Computed values

compound; space group; case; functional; remark; result; observed
delafossite AgInO2; R-3m; -; DFT (r2SCAN); -; "mean linear thermal expansion coefficient at 300 K 5.536 10⁻⁶/K; mean Grüneisen parameter at 300 K 0.878; heat capacity at constant pressure at 300 K 82.64 J/(mol K); entropy at 298.15 K 106.28 J/(mol K)"; -
Li₄BaSr₃P₄; C2/m; -; PET-OMAD-S (machine-learned potential); -; "mean linear thermal expansion coefficient at 300 K 12.95 10⁻⁶/K; mean Grüneisen parameter at 300 K 0.984; heat capacity at constant pressure at 300 K 273.4 J/(mol K); entropy at 298.15 K 370.9 J/(mol K)"; -
Ti₂NiPtGe₂; P-4m2; -; DFT-PBEsol; -; "mean linear thermal expansion coefficient at 300 K 7.543 10⁻⁶/K; mean Grüneisen parameter at 300 K 1.548; heat capacity at constant pressure at 300 K 138.54 J/(mol K); entropy at 298.15 K 168.72 J/(mol K)"; -
Al8Cu3Ir; P422; -; DFT-PBEsol; -; "mean linear thermal expansion coefficient at 300 K 13.07 10⁻⁶/K; mean Grüneisen parameter at 300 K 1.798; heat capacity at constant pressure at 300 K 283.1 J/(mol K); entropy at 298.15 K 344.2 J/(mol K)"; -
CsCl-type CaPd; Pm-3m; -; DFT (r2SCAN); -; "mean linear thermal expansion coefficient at 300 K 18.83 10⁻⁶/K; mean Grüneisen parameter at 300 K 1.860; heat capacity at constant pressure at 300 K 50.18 J/(mol K); entropy at 298.15 K 84.08 J/(mol K)"; -
lonsdaleite (C); -; -; DFT (r2SCAN); -; "mean linear thermal expansion coefficient at 300 K 0.987 10⁻⁶/K; mean Grüneisen parameter at 300 K 0.739; heat capacity at constant pressure at 300 K 6.174 J/(mol K); entropy at 298.15 K 2.289 J/(mol K)"; "C (diamond, Fd-3m): linear thermal expansion coefficient = 1 10⁻⁶/K (300 K, type IIa), Grüneisen parameter = 1.1 (298 K, from expansion); C (phase not stated): heat capacity = 8.53 J/(mol K), standard entropy = 5.74 J/(mol K) (298.15 K, thermodynamically stable form)"
B2 AlIr; Pm-3m; -; PET-OMAD-S (machine-learned potential); -; "mean linear thermal expansion coefficient at 300 K 8.411 10⁻⁶/K; mean Grüneisen parameter at 300 K 2.066; heat capacity at constant pressure at 300 K 45.30 J/(mol K); entropy at 298.15 K 54.52 J/(mol K)"; -
AlGa3N4; Cm; -; DFT-PBEsol; -; "mean linear thermal expansion coefficient at 300 K 3.492 10⁻⁶/K; mean Grüneisen parameter at 300 K 0.787; heat capacity at constant pressure at 300 K 137.76 J/(mol K); entropy at 298.15 K 120.00 J/(mol K)"; -
YScSi₂O₇; C2; -; DFT-PBEsol; -; "mean linear thermal expansion coefficient at 300 K 1.900 10⁻⁶/K; mean Grüneisen parameter at 300 K 0.354; heat capacity at constant pressure at 300 K 187.4 J/(mol K); entropy at 298.15 K 175.2 J/(mol K)"; -
hexagonal-diamond Ge; -; -; DFT (r2SCAN); -; "mean linear thermal expansion coefficient at 300 K 5.437 10⁻⁶/K; mean Grüneisen parameter at 300 K 0.699; heat capacity at constant pressure at 300 K 23.08 J/(mol K); entropy at 298.15 K 31.43 J/(mol K)"; "Ge (Fd-3m): linear thermal expansion coefficient = 5.6 10⁻⁶/K (273 to 373 K), Grüneisen parameter = 0.72 (at normal volume (V/V0 = 1)), heat capacity = 23.4 J/(mol K) (293 K, listed as c_v); Ge (cubic, Fd-3m): standard entropy = 31.09 J/(mol K) (298.15 K)"
Cu2Ga2SeS3; C2; -; PET-OMAD-S (machine-learned potential); -; "mean linear thermal expansion coefficient at 300 K 7.760 10⁻⁶/K; mean Grüneisen parameter at 300 K 0.923; heat capacity at constant pressure at 300 K 183.28 J/(mol K); entropy at 298.15 K 253.52 J/(mol K)"; -
Fe; Fm-3m; at 2.5 GPa; DFT (r2SCAN); doubtful; "mean linear thermal expansion coefficient at 300 K 8.836 10⁻⁶/K; mean Grüneisen parameter at 300 K 2.156; heat capacity at constant pressure at 300 K 24.23 J/(mol K); entropy at 298.15 K 26.33 J/(mol K)"; "Fe (Im-3m) at ambient pressure: Grüneisen parameter = 1.7 (298 K, from compiled expansion); Fe (bcc, Im-3m) at ambient pressure: linear thermal expansion coefficient = 12 10⁻⁶/K (298 K), heat capacity = 24.8 J/(mol K) (293 K); Fe (α, Im-3m) at ambient pressure: standard entropy = 6.52 cal/(mol K) (298 K)"
LiF; -; -; PET-OMAD-S (machine-learned potential); -; "mean linear thermal expansion coefficient at 300 K 33.14 10⁻⁶/K; mean Grüneisen parameter at 300 K 1.875; heat capacity at constant pressure at 300 K 42.92 J/(mol K); entropy at 298.15 K 35.58 J/(mol K)"; linear thermal expansion coefficient = 37 10⁻⁶/K (273 to 373 K), Grüneisen parameter = 1.6 (rock salt, single crystal, 300 K, from expansion, bulk modulus and heat capacity), heat capacity = 42 J/(mol K) (300 K), standard entropy = 35.65 J/(mol K) (298.15 K)
ReOs; Pmma; -; DFT-PBEsol; -; "mean linear thermal expansion coefficient at 300 K 4.835 10⁻⁶/K; mean Grüneisen parameter at 300 K 2.181; heat capacity at constant pressure at 300 K 48.88 J/(mol K); entropy at 298.15 K 66.94 J/(mol K)"; -
MgBe₃Se₄; P-43m; -; PET-OMAD-S (machine-learned potential); -; "mean linear thermal expansion coefficient at 300 K 6.742 10⁻⁶/K; mean Grüneisen parameter at 300 K 0.744; heat capacity at constant pressure at 300 K 167.84 J/(mol K); entropy at 298.15 K 198.88 J/(mol K)"; -
Ti4IrRh3Sb4; P-43m; -; DFT-PBEsol; -; "mean linear thermal expansion coefficient at 300 K 6.938 10⁻⁶/K; mean Grüneisen parameter at 300 K 1.629; heat capacity at constant pressure at 300 K 281.3 J/(mol K); entropy at 298.15 K 365.5 J/(mol K); birefringence (extraordinary less ordinary index) 0.000"; -
pyrite-type MgTe₂; Pa-3; -; DFT-PBEsol; -; "mean linear thermal expansion coefficient at 300 K 13.15 10⁻⁶/K; mean Grüneisen parameter at 300 K 1.208; heat capacity at constant pressure at 300 K 72.75 J/(mol K); entropy at 298.15 K 121.95 J/(mol K)"; -
B2 RuAl; Pm-3m; -; DFT (r2SCAN); -; "mean linear thermal expansion coefficient at 300 K 7.673 10⁻⁶/K; mean Grüneisen parameter at 300 K 1.816; heat capacity at constant pressure at 300 K 45.78 J/(mol K); entropy at 298.15 K 50.18 J/(mol K)"; -
Mg2AsN3; Cmc21; -; PET-OMAD-S (machine-learned potential); -; "mean linear thermal expansion coefficient at 300 K 4.199 10⁻⁶/K; mean Grüneisen parameter at 300 K 0.694; heat capacity at constant pressure at 300 K 105.66 J/(mol K); entropy at 298.15 K 89.40 J/(mol K)"; -
ilmenite MgSnO₃; -; -; DFT (r2SCAN); -; "mean linear thermal expansion coefficient at 300 K 7.142 10⁻⁶/K; mean Grüneisen parameter at 300 K 1.257; heat capacity at constant pressure at 300 K 93.55 J/(mol K); entropy at 298.15 K 79.85 J/(mol K)"; -
ScBiV₂O₈; I-4m2; -; PET-OMAD-S (machine-learned potential); -; "mean linear thermal expansion coefficient at 300 K 6.602 10⁻⁶/K; thermal expansion coefficient across the c axis at 300 K 2.666 10⁻⁶/K; thermal expansion coefficient along the c axis at 300 K 14.47 10⁻⁶/K; mean Grüneisen parameter at 300 K 1.042; heat capacity at constant pressure at 300 K 230.4 J/(mol K); entropy at 298.15 K 260.4 J/(mol K)"; -
TiSiO₄; Cmmm; -; DFT (r2SCAN); -; "mean linear thermal expansion coefficient at 300 K 4.972 10⁻⁶/K; mean Grüneisen parameter at 300 K 1.324; heat capacity at constant pressure at 300 K 99.00 J/(mol K); entropy at 298.15 K 72.00 J/(mol K)"; -
LiAgGa₂Te₄; I-4; -; PET-OMAD-S (machine-learned potential); -; "mean linear thermal expansion coefficient at 300 K 11.23 10⁻⁶/K; mean Grüneisen parameter at 300 K 0.914; heat capacity at constant pressure at 300 K 191.04 J/(mol K); entropy at 298.15 K 330.24 J/(mol K)"; -
B2 FeSi; -; at 9 gigapascals; DFT-PBEsol; -; "mean linear thermal expansion coefficient at 300 K 7.567 10⁻⁶/K; mean Grüneisen parameter at 300 K 1.975; heat capacity at constant pressure at 300 K 41.76 J/(mol K); entropy at 298.15 K 36.14 J/(mol K)"; FeSi (P213) at ambient pressure: linear thermal expansion coefficient = 13 10⁻⁶/K (298 K), heat capacity = 11.4 cal/(mol K) (298 K), standard entropy = 11 cal/(mol K) (298 K)